Computed values

Formula & Space group & Case & Functional & Remark & Result & measured \\
\hline
SrNiIrZn & R3m & - & r²SCAN & - & colour CIELAB (L*) 73; colour CIELAB (a*) 2; colour CIELAB (b*) 3; colour CIELAB (C*) 4 & - \\
SnTe & Pnma & Te antisite on the Sn site ($\mathrm{Te_{Sn}}$), Δμ at the growth limit of lowest defect ΔH$_{f}$ & r2SCAN+rVV10 with HSE06 band edges & further charges may be stable & formation energy with Fermi level in mid gap 1.24 eV & - \\
NiSeO4 & Cmcm & (110) surface, ending in O over Se and 2 O & r2SCAN+U & - & filled surface states above valence top 0.83 eV; tensile surface stress averaged over directions 0.6 N/m & - \\
Sr3ZnPtO6 & R-3c & - & r²SCAN & - & volume at 300 K 13.81 Å³/atom; density at 300 K 6.77 g/cm³; static bulk modulus 121 GPa; bulk modulus at 0 K 118 GPa & volume 13.65 Å³/atom (293 K, diffraction) \\